Calculated properties

MgHg3S4 (space group P3m1); HSE06; volume per atom 25.2 A^3/atom
monoclinic In2F3(110) slab (space group C2/m, No. 12), 8.2 Å thick layer; MGGAC; conduction band minimum below the vacuum level 3.41 eV
NbFe4Pd (space group F-43m); r2SCAN; bulk modulus 183 GPa
PbHfO3/Ca0.5Pb0.5Zr0.75Hf0.25O3 on PrScO3(001); a dielectric-dependent hybrid with spin–orbit coupling (remark: this method failed a lab check: barrier for electrons); conduction band discontinuity ΔE_c (positive if higher in Ca0.5Pb0.5Zr0.75Hf0.25O3) 1.222 eV
gallium arsenide (110) (F-43m) on a RbLaO2(10-14) (R-3m) substrate; r2SCAN+rVV10 with HSE06 band edges; valence band discontinuity ΔE_v (positive if higher in GaAs) 1.41 eV; conduction band discontinuity ΔE_c (positive if higher in GaAs) -2.03 eV
rhombohedral LaMnNi2 (space group R-3m, No. 166); r2SCAN; Mn NQCC (absolute value) 66.9 MHz; highest-frequency Mn NQR line 20.1 MHz; main component V_zz of the EFG tensor at Ni 3.58 ×10²¹ V/m²; Ni quadrupolar asymmetry parameter η_Q 0.20; Ni NQCC (absolute value) 14.0 MHz; highest-frequency Ni NQR line 7.05 MHz
titanium monosilicide–silicon(001) interface, with segregated Sb; r2SCAN; interface energy E_int 1.58 J/m2
PtCo2Al (space group I-4m2); PBEsol; E_f -0.39 eV/atom
GeAs (space group R-3m); r2SCAN+rVV10; centroid of the occupied As 4p PDOS (E_F = 0) -3.61 eV
lanthanum fluorosulfide (001) (P4/nmm)/magnesium oxide (100) (Fm-3m), coincidence cell 2; r2SCAN+rVV10; work of separation W_sep 0.355 J/m2; minimum interfacial distance 3.02 Å; interface dipole barrier 0.287 eV
monoclinic InAsSe3 (space group C2/m, No. 12), Se on the As site; r2SCAN+rVV10 with HSE06 band edges (remark: further charges may be stable); acceptor ionization energy (0/−1) 0.54 eV; charge-state transition level (0/−1) under the CBM 0.34 eV
hexagonal AlSb (space group P63/mmc, No. 194); MACE-MPA-0 (machine-learned potential); bulk modulus 51 GPa; vs observed: AlSb (sphalerite, F-43m): bulk modulus = 59.3 GPa (300 K, from elastic constants, ultrasonic wave propagation)
ML bismuth oxybromide supported on tantalum carbide (100); r2SCAN+rVV10; work of adhesion W_adh for rigid separation 0.473 J/m2; sheet-to-surface distance 3.196 Å; work function Φ of the contact 3.597 eV; VL shift on addition of the two-dimensional layer 0.648 eV
Co2MnAl(111) (Fm-3m)/lanthanum oxytelluride (101) (I4/mmm); r2SCAN+rVV10; minimum interfacial distance 1.91 Å; interface dipole barrier 2.63 eV
hexagonal YPdPtIn (space group P-6m2, No. 187); r2SCAN; E_f -0.98 eV/atom
orthorhombic Ti3VC4 (space group Cmmm, No. 65); r2SCAN; ħΩ_p 4.7 eV; r.m.s. band velocity at the Fermi level 0.53 ×10⁶ m/s; sum of the spin-up and spin-down DOS at the Fermi energy 0.29 per eV per atom; electron-phonon interaction constant λ_el-ph 0.50; electron-phonon coupling parameter for transport 0.61; phonon energy ħω where cumulative λ_tr(ω) reaches λ_tr/2 32 meV
orthorhombic Ba3In11 (space group Immm, No. 71); r2SCAN; intraband plasma frequency 3.85 eV; rms Fermi velocity ⟨v_F²⟩^(1/2) 6.42 ×10⁵ m/s; bulk resistivity × electron mean free path 23.0 ×10⁻¹⁶ Ω m²; minimum unscreened plasma frequency 3.37 eV; largest principal value of ω_p 4.25 eV; product of resistivity and electron mean free path along the most favourable axis 20.7 ×10⁻¹⁶ Ω m²
rhombohedral K4Sc3GaO8 (space group R-3m, No. 166); r2SCAN; energy above the ground-state hull 65 meV atom⁻¹; cohesive energy 5.28 eV/atom; mass per unit volume 3.82 g cm⁻³
Cu6ZnGa3 (space group P21/m); r2SCAN; calculated E_gap 0.00 eV
rhombohedral CdGaSbSe (space group R3m, No. 160), n-type carriers; HSE06 with spin–orbit coupling; Seebeck coefficient (1e+18 cm⁻³ doping, 300 K) -173 uV/K; Seebeck coefficient (1e+19 cm⁻³ doping, 300 K) -56 uV/K
monoclinic Si17O6N14 (space group P21, No. 4); r2SCAN; volume per atom 12.5 A^3/atom
monoclinic Gd2Si2O7 (space group P21/c, No. 14); r2SCAN; Weiss temperature θ_W -9.7 K
La2CuZn3Ga4 (space group P-4m2); r2SCAN; real part of the dielectric function at 633 nm -1.6; imaginary part of the dielectric function at 633 nm 22
monoclinic InMoO4(100) slab (space group P21/c, No. 14), O-terminated, with Mo beneath; r2SCAN+U; γ_surf 0.68 J/m2
monoclinic LaCu2O4 (space group C2/c, No. 15); r2SCAN; m_e*[010] 0.78 m_e; effective electron mass at 17° to the c direction 0.88 m_e; electron mass in a direction 17° away from the perpendicular to the b–c plane 9.7 m_e
monoclinic Sr6GeN2 (space group C2/m, No. 12); r2SCAN+rVV10; ⟨q_Bader⟩(Sr) 1.21 e; ⟨q_Bader⟩(Ge) -2.65 e; ⟨q_Bader⟩(N) -2.08 e
barium hexafluorosilicate (11-20) (R-3m) on a sodium hydride (100) (Fm-3m) substrate; r2SCAN+rVV10 with HSE06 band edges; valence band discontinuity ΔE_v (positive if higher in BaSiF6) -5.01 eV; conduction band discontinuity ΔE_c (positive if higher in BaSiF6) 0.41 eV
rhombohedral Hf2CoIrNi2Si6 (space group R3m, No. 160), superlattice with 2/2 periodicity; r2SCAN; density of states within about 0.4 eV of the Fermi energy 0.307 states/eV per atom
tetragonal BeZnSi2P4 (space group I-4, No. 82); r2SCAN with spin–orbit coupling; SO split-off energy 0.059 eV; SOC-induced valence-band spin splitting 0.00 meV; spin-orbit-induced spin splitting in the conduction band 3 meV
tetragonal Co3Zn4 (space group I4/mmm, No. 139); r2SCAN; intraband plasma frequency 6.39 eV; rms Fermi velocity ⟨v_F²⟩^(1/2) 7.15 ×10⁵ m/s; bulk resistivity × electron mean free path 10.8 ×10⁻¹⁶ Ω m²; minimum unscreened plasma frequency 5.94 eV; largest principal value of ω_p 6.60 eV; product of resistivity and electron mean free path along the most favourable axis 9.37 ×10⁻¹⁶ Ω m²
orthorhombic ZrSnS3 (space group Pnma, No. 62); HSE06, corrected for spin-orbit coupling; calculated E_gap 1.72 eV; vs observed: band gap = 1.21 eV (powder, optical measurement)
P6/mmm LaZn5(10-10) on Pnma LaScO3(100); r2SCAN+rVV10; minimum interfacial distance 2.23 Å; interface dipole barrier 0.769 eV